ordered SrIn0.5Ga1.5 (space group Fmmm, no. 69); r²SCAN; distance to the convex hull 37 meV per atom; cohesive energy (E_coh) 2.99 eV/atom; D(EF) 0.41 per eV per atom; unrenormalised electronic heat capacity coefficient 2.88 mJ/(mol K²); ρ 5.03 g/cm^3
diamond-cubic Ge; DFT-LDA; average linear CTE at room temperature 5.988 10⁻⁶/K; mode-averaged Grüneisen parameter at room temperature 0.752; isobaric heat capacity at room temperature 23.16 J/(mol K); standard entropy at 298.15 K 31.88 J/(mol K) [measured: linear thermal expansion coefficient 5.6 10⁻⁶/K (273 to 373 K), Grüneisen parameter 0.72 (298 K), heat capacity 22.2 J/(mol K) (diamond cubic, 293 K), standard entropy 31.09 J/(mol K) (298.15 K, evaluated compilation)]
TiFeNiIr (space group Pmmm, no. 47); r²SCAN; distance to the convex hull 55 meV per atom; cohesive energy (E_coh) 5.77 eV/atom; D(EF) 0.54 per eV per atom; unrenormalised electronic heat capacity coefficient 5.12 mJ/(mol K²); ρ 11.38 g/cm^3; DFT+SOC formation energy -0.484 eV/atom
MgPtNiIn (space group F-43m, no. 216), at 8 gigapascals; PBEsol+DMFT; electronic heat capacity coefficient 5.272 mJ/(mol K²)
BaMg2Tl2 (space group I4/mmm, no. 139); r²SCAN; distance to the convex hull 0.0 meV per atom; cohesive energy (E_coh) 2.28 eV/atom; D(EF) 0.45 per eV per atom; unrenormalised electronic heat capacity coefficient 5.30 mJ/(mol K²); ρ 6.54 g/cm^3; DFT+SOC formation energy -0.406 eV/atom
BaPtP2 (space group Cm, no. 8); r²SCAN; distance to the convex hull 92 meV per atom; cohesive energy (E_coh) 4.63 eV/atom; D(EF) 0.03 per eV per atom; unrenormalised electronic heat capacity coefficient 0.28 mJ/(mol K²); ρ 6.81 g/cm^3; DFT+SOC formation energy -0.996 eV/atom
Sc2MgGa2 (space group P4/mbm); r²SCAN; CV at 50 K 29.5 J/(mol K); CV at 100 K 76.5 J/(mol K); CV at 200 K 109.0 J/(mol K); CV at 298 K 117.0 J/(mol K); CV at 600 K 123.0 J/(mol K); CV at 1000 K 124.0 J/(mol K)
Sc2Re3Al (space group P6_3/mmc, no. 194); r²SCAN; distance to the convex hull 0.0 meV per atom; cohesive energy (E_coh) 6.15 eV/atom; D(EF) 0.62 per eV per atom; unrenormalised electronic heat capacity coefficient 8.76 mJ/(mol K²); ρ 10.97 g/cm^3; DFT+SOC formation energy -0.433 eV/atom